| Formula | Space group | Case | Method | Remark | Result | experiment |
|---|---|---|---|---|---|---|
| CaNb2O6 | Pbam | - | DFT (r2SCAN) | - | mean atomic volume 13.1 Å³ per atom | CaNb2O6 (Pbcn): volume 12.41 Å³/atom (diffraction) |
| La2CoInBi | P4/mmm, No. 123 | - | r2SCAN+rVV10 | - | principal EFG component V_zz at the Bi site -9.58 ×10²¹ V/m²; Bi quadrupolar asymmetry parameter η_Q 0.00; absolute value of eQV_zz/h at the bismuth nucleus 97.8 MHz; highest pure quadrupole resonance frequency of bismuth 16.3 MHz | - |
| Li2AgPuCl6 | R3, No. 146 | - | r2SCAN+U | - | local magnetic moment on Pu 4.71 μ_B | - |
| Sr2MgBiSb | Cmc21, No. 36 | Li at the Mg position, in the growth that favours it most | r2SCAN+rVV10 with HSE06 band edges | - | formation energy in the 0 charge state with the Fermi level at the valence band maximum 0.76 eV; formation energy in the -1 charge state with the Fermi level at the valence band maximum 0.79 eV | - |
| Sc2NiPt | P4/mmm | - | DFT (r2SCAN) | - | reflectivity (450 nm) 29 %; reflectivity (550 nm) 39 %; reflectivity (633 nm) 47 %; reflectivity (650 nm) 49 % | - |
| Ti5Au2C3 | R-3m | - | DFT (r2SCAN) | - | average imaginary part of the interband relative permittivity (800–2500 nm) 44 | - |
| BaZnMnF6 | P312 | - | hybrid DFT (HSE06) | - | computed minimum direct energy gap 4.79 eV | - |
| Y2W2O9 | P21/c, No. 14 | temperature: 300 | Boltzmann equation in PET-MAD, on a structure that the potential relaxed and DFT didn't | - | mean lattice thermal conductivity κ_L at 300 K (BTE, machine learning potential) 3.18 W/m·K; lattice thermal conductivity (LTC) along the highest-LTC direction, MLFF-based BTE, 300 K 4.42 W/m·K; lowest principal lattice thermal conductivity (LTC) at 300 K from a phonon BTE calculation with a machine learning potential (MLP) 2.08 W/m·K; κ_L anisotropy (max/min) at 300 K from the phonon BTE with an ML potential 2.12; isotopically pure mean κ_L at 300 K (MLIP, BTE) 3.18 W/m·K; average fractional linewidth Γ/ω at T = 300 K from the phonon BTE with an ML potential 2.40 % | - |
| BaGaF5 | P212121, No. 19 | - | r2SCAN+rVV10 | - | magnetization M 0.00 Bohr magnetons per atom | - |
| Y(ClO4)3 | P63/m | - | DFT (r2SCAN) | - | E_hull 104 meV per atom; cohesive energy 3.21 eV/atom; crystal density 2.97 g/cm^3 | - |
| K2MgZr2Se6 | C2/m, No. 12 | - | r2SCAN+rVV10 | - | root-mean-square displacement of potassium atoms along a at 298 K 0.147 Å; rms displacement of K along the b axis at 298 K 0.151 Å; root mean square atomic displacement (K, ∥ c, 298 K) 0.121 Å; root-mean-square displacement of magnesium atoms along a at 298 K 0.118 Å; rms displacement of Mg along the b axis at 298 K 0.112 Å; root mean square atomic displacement (Mg, ∥ c, 298 K) 0.140 Å | - |
| CaYbAgSi3 | Fmmm, No. 69 | - | DFT (r2SCAN) | - | d_NN(Si–Si) 2.31 Å; Ag–Si nearest-neighbor distance 2.45 Å; Yb–Si nearest-neighbor distance 3.09 Å; Ca–Ag nearest-neighbor distance 3.17 Å | - |
| Ba4NdMn3O12 | R-3m, No. 166 | - | r2SCAN+U | - | arithmetic mean of the phonon frequencies 292 cm⁻¹; Debye temperature from the mean lattice vibrational frequency 560 K; largest gap in the phonon spectrum 124 cm⁻¹; phonon zero-point energy E_ZP 54.3 meV per atom; specific heat at constant volume at 298 K 0.389 kJ/(kg K) | - |
| Ca2MgAs2 | Cmc21, No. 36 | - | r2SCAN+rVV10 | - | electron density-of-states effective mass 0.53 m_e; effective conduction band density of states (300 K) 9.8e+18 per cm³; gap to the next-higher conduction band 0.92 eV; effective mass of a hole (m*_h) 0.83 m_e; hole density-of-states effective mass 1.3 m_e; effective density of states for holes at T = 300 K 3.8e+19 per cm³ | - |
| Sb on ZnSe(110) | - | - | DFT (r2SCAN) | - | interfacial energy 0.63 J m⁻² | - |
| MgHfCo2 | Fm-3m, No. 225 | - | DFT (r2SCAN) | - | ε_2 at 3 eV excluding the intraband (Drude) term 13; ε_2 at 5 eV excluding the intraband (Drude) term 9.0 | - |
| ZnGaAlTe3Se | P1, No. 1 | - | r2SCAN and r2SCAN+rVV10 | signs depend on the cell's orientation | electro-optic coefficient r51 -0.56 pm/V; electro-optic coefficient r22 0.46 pm/V; electro-optic coefficient r32 0.46 pm/V; electro-optic coefficient r11 0.22 pm/V; electro-optic coefficient r62 0.18 pm/V; electro-optic coefficient r33 0.17 pm/V | - |
| LaYBiI2 | P3m1 | - | r2SCAN+rVV10 | - | formation energy per atom -1.44 eV/atom | - |
| Ra2GdCu2CoO7 | Pmmm, No. 47 | - | r2SCAN+U | - | formation energy per atom -2.09 eV/atom | - |
| Mg2Pd4Pt3 | C2/m, No. 12 | - | DFT (r2SCAN) | - | average imaginary part of the interband relative permittivity (800–2500 nm) 47 | - |
| SrLaIn | P63/mmc, No. 194 | - | DFT (r2SCAN) | - | crystal density 5.44 g/cm^3; energy relative to competing phases -25 meV per atom; cohesive energy 3.21 eV/atom; density of states at the Fermi energy 0.12 per eV per atom | - |
| Mg6GeSb | P4/nmm, No. 129 | (115) face | DFT (r2SCAN) | - | work function φ 3.62 eV | - |
| A15 Mo3Sn | Pm-3n | Na substituting for Sn, 1 in 8 | r2SCAN+SOC | - | energy of substitution 3.13 eV | - |
| BaAu2In2 | I4/mmm, No. 139 | - | DFT (r2SCAN) | - | second-order elastic constant C11 85.4 GPa; second-order elastic constant C12 40.3 GPa; second-order elastic constant C13 53.7 GPa; second-order elastic constant C33 82.5 GPa; second-order elastic constant C44 28.5 GPa; second-order elastic constant C66 15.2 GPa | - |